With r2SCAN, we obtain for ZnRh5Nb4 (P4/mmm) an energy above the convex hull of 44 meV/atom, a crystal binding energy relative to isolated atoms of 5.90 eV/atom, an electronic density of states at the Fermi level N(EF) of 0.76 per eV per atom, a bare electronic specific heat coefficient γ of 18.0 mJ/(mol K²) and a density of 10.4 g/cm^3.
With r2SCAN+rVV10, we obtain for TaCu2S4 (P-42m) an energy above the convex hull of 108 meV/atom, a crystal binding energy relative to isolated atoms of 4.76 eV/atom, an electronic density of states at the Fermi level N(EF) of 0.43 per eV per atom, a bare electronic specific heat coefficient γ of 7.14 mJ/(mol K²), a density of 4.86 g/cm^3 and a formation energy with SOC of -0.627 eV/atom.
Calculations on GaY6Se5 (C2/m) with r2SCAN yield an energy above the convex hull of 0.0 meV/atom, a crystal binding energy relative to isolated atoms of 5.22 eV/atom, an electronic density of states at the Fermi level N(EF) of 0.36 per eV per atom, a bare electronic specific heat coefficient γ of 10.1 mJ/(mol K²) and a density of 5.65 g/cm^3.
Calculations on Fe3Cr2Ge2 (R3m) with r2SCAN yield an energy above the convex hull of 83 meV/atom, a crystal binding energy relative to isolated atoms of 4.07 eV/atom, an electronic density of states at the Fermi level N(EF) of 0.32 per eV per atom, a bare electronic specific heat coefficient γ of 5.25 mJ/(mol K²) and a density of 7.41 g/cm^3.
With r2SCAN+rVV10, we obtain for TlCu2AlTe4 (I-42m) an energy above the convex hull of 44 meV/atom, a crystal binding energy relative to isolated atoms of 3.31 eV/atom, an electronic density of states at the Fermi level N(EF) of 0.04 per eV per atom, a bare electronic specific heat coefficient γ of 0.72 mJ/(mol K²), a density of 6.25 g/cm^3 and a formation energy with SOC of -0.258 eV/atom.
With r2SCAN, harmonic, we obtain for Ti3ON3 (I-43m) a ratio of upper to lower edge energy of the lowest-energy phonon gap with the r2SCAN meta-GGA (taken as 1 if gapless) of 1, a r2SCAN ZPE of 74.7 meV/atom and a DFT (r2SCAN) vibrational entropy at T = 298 K of 105.7 J/(mol K).
Calculations on InAg2Ba (P63/mmc) with r2SCAN yield an energy above the convex hull of 48 meV/atom, a crystal binding energy relative to isolated atoms of 2.86 eV/atom, an electronic density of states at the Fermi level N(EF) of 0.56 per eV per atom, a bare electronic specific heat coefficient γ of 5.28 mJ/(mol K²) and a density of 6.72 g/cm^3.
With r2SCAN+U, we obtain for FrNbV2O8 (P-3m1) a molar heat capacity at constant volume at 50 K of 61 J/(mol K), a molar heat capacity at constant volume at 100 K of 118 J/(mol K), a molar heat capacity at constant volume at 200 K of 190 J/(mol K), a molar heat capacity at constant volume at 298 K of 227 J/(mol K), a molar heat capacity at constant volume at 600 K of 272 J/(mol K) and a molar heat capacity at constant volume at 1000 K of 289 J/(mol K).
With r2SCAN+U, we obtain for βI-CoLi2SiO4 a molar heat capacity at constant volume at 50 K of 12.8 J/(mol K), a molar heat capacity at constant volume at 100 K of 42.4 J/(mol K), a molar heat capacity at constant volume at 200 K of 100.0 J/(mol K), a molar heat capacity at constant volume at 298 K of 136.0 J/(mol K), a molar heat capacity at constant volume at 600 K of 177.6 J/(mol K) and a molar heat capacity at constant volume at 1000 K of 191.2 J/(mol K).
With r2SCAN, quasi-harmonic to first order, at constant pressure, with the electrons' part, if any, we obtain for antiperovskite SnCo3C a r2SCAN isobaric heat capacity at 300 K of 110.0 J/(mol K).
With r2SCAN, we obtain for Zn3Pd2Ni (P4/mmm) an energy above the convex hull of 16 meV/atom, a crystal binding energy relative to isolated atoms of 3.34 eV/atom, an electronic density of states at the Fermi level N(EF) of 0.31 per eV per atom, a bare electronic specific heat coefficient γ of 4.38 mJ/(mol K²) and a density of 9.84 g/cm^3.
Experimentally, Ca (Fm-3m) has a linear thermal expansion coefficient of 22.3 10⁻⁶/K (298 K, CRC Handbook value) and a Grüneisen parameter of 1.1. Experimentally, Ca (fcc, Fm-3m) has a standard entropy of 41.6 J/(mol K) (298 K). Experimentally, Ca (α, fcc, Fm-3m) has a heat capacity of 25.31 J/(mol K) (298 K). Calculations on hcp Ca with r2SCAN yield an average linear thermal expansion coefficient at 300 K of 17.87 ppm/K, a heat-capacity-weighted average of the mode Grüneisen parameters at 300 K of 0.985, a Cp(300 K) of 25.54 J/(mol K) and an entropy at 298.15 K of 42.64 J/(mol K).
Calculations on NiPdSb (F-43m) with PBEsol+DMFT yield a Sommerfeld constant of 5.250 mJ/(mol K²).
With r2SCAN, we obtain for VAsO4 (P21/c) a molar heat capacity at constant volume at 50 K of 13.2 J/(mol K), a molar heat capacity at constant volume at 100 K of 41.4 J/(mol K), a molar heat capacity at constant volume at 200 K of 83.4 J/(mol K), a molar heat capacity at constant volume at 298 K of 106.8 J/(mol K), a molar heat capacity at constant volume at 600 K of 135.0 J/(mol K) and a molar heat capacity at constant volume at 1000 K of 144.0 J/(mol K).
Calculations on GaFe2Y6 (Immm) (double counting: fixed, bands: r2scan, kelvin: 600) with r2SCAN+DMFT at 600 K with a fixed double counting yield a smaller of the magnetic-ion shares of the valence and conduction band edge states in DMFT, taken as 0 when no gap exists or a wide band sets it of 0.00 % and an electronic heat capacity coefficient by DMFT of 36 mJ/(mol K²).
Calculations on Ce3Pb4Sn3 (Cmmm) with r2SCAN yield an energy above the convex hull of 5 meV/atom, a crystal binding energy relative to isolated atoms of 3.88 eV/atom, an electronic density of states at the Fermi level N(EF) of 0.61 per eV per atom, a bare electronic specific heat coefficient γ of 14.3 mJ/(mol K²), a density of 9.20 g/cm^3 and a formation energy with SOC of -0.602 eV/atom.